DFT results

SrIn2Ge (space group P21/m)
functional: DFT-r2SCAN
enthalpy of formation: -0.38 eV per atom

ScAuGe (space group P-62m)
functional: DFT-r2SCAN
enthalpy of formation: -0.77 eV per atom

CrB-type ZrNi
functional: PET-OMat (a learned potential that was trained on PBE), at its own relaxed structure and not DFT's
enthalpy of formation: -0.48 eV per atom
lab value: formation enthalpy = -97.1 kJ/mol, or -0.503 eV/atom (powder, calorimetry)

WO<sub>2</sub>IBr (space group Cc, #9)
functional: r2SCAN+rVV10
enthalpy of formation: -1.46 eV per atom

TaGeSi (space group C2/c, #15)
functional: DFT-HSE06
remark: doubtful: it includes the strain energy of another functional's geometry
enthalpy of formation: -0.35 eV per atom

Pd<sub>5</sub>SnGe (space group P4/mmm, #123)
functional: SCAN
remark: doubtful: it includes the strain energy of another functional's geometry
enthalpy of formation: -0.55 eV per atom

Rb<sub>2</sub>CuAuH<sub>6</sub> (space group I4/mmm, #139)
functional: DFT-r2SCAN
enthalpy of formation: -0.16 eV per atom

PaCu<sub>4</sub>Si<sub>3</sub> (space group P4/mmm, #123)
functional: DFT-r2SCAN
enthalpy of formation: -0.31 eV per atom